NaAu(CN3S2)2·3H2O (P-1), (010) slab, top layer N, then N and NH by r2SCAN+rVV10 => tensile surface stress averaged over directions 0.0 N/m
TiNiSi-type CoGeMn by r2SCAN meta-GGA => highest mode slope 3.4 cm-1/GPa, highest mode Gruneisen parameter 1.56, least Gruneisen parameter of modes from 50 cm-1 0.1, bulk modulus 145 GPa
Ga3Hf3IrRh2 (P-62m) by r2SCAN meta-GGA => states at Fermi level with spin-orbit coupling 0.42 per eV per atom
LaNi2AsN (Cmcm) by r2SCAN meta-GGA => rms displacement at 298 K (La, a) 0.068 Å, rms displacement at 298 K (La, b) 0.067 Å, rms displacement at 298 K (La, c) 0.068 Å, rms displacement at 298 K (Ni, a) 0.083 Å, rms displacement at 298 K (Ni, b) 0.075 Å, rms displacement at 298 K (Ni, c) 0.076 Å
InNb3O8 (Cmcm) by r2SCAN meta-GGA => formation energy -2.63 eV per atom
InF3 (indium(III) fluoride) (R-3c), In_i defect, in the growth that favours it most by r2SCAN with HSE06 band edges (remark: further charges may be stable) => formation energy with Fermi level at valence band top (charge +3) -12.79 eV, formation energy with Fermi level at valence band top (charge +2) -8.64 eV, formation energy with Fermi level at valence band top (charge +1) -4.20 eV
VMoO5 (vanadyl molybdate) (P4/n) by r2SCAN+U+rVV10 => thermal pressure at 300 K (a) 1.4 MPa/K, thermal pressure at 300 K (b) 1.4 MPa/K, thermal pressure at 300 K (c) 2.0 MPa/K
Al3Cs2F12Na (R-3m) by r2SCAN meta-GGA => formation energy -3.67 eV per atom
anatase-type ZrO2 (I41/amd) by HSE06@PBE => computed smallest direct gap 6.095 eV [experiment: ZrO2 (monoclinic, P21/c): smallest direct gap = 5.3 eV (electron energy loss spectroscopy)]
GeLi2S4Zr (P2/m) by r2SCAN shifted to the HSE06 gap => computed onset above band gap 1.20 eV, onset of direct absorption at 10 per μm 2.16 eV, direct absorption at 589 nm 8.5 per μm, efficiency of an ideal solar cell 0.5 μm thick by direct absorption 5.9 %
La4O (Pm-3m), -2.4% biaxial strain in the (110) plane by HSE06 hybrid DFT => computed band gap 0.00 eV
Ba2NbO6Tl (Fm-3m) by PBE0 => computed band gap 4.58 eV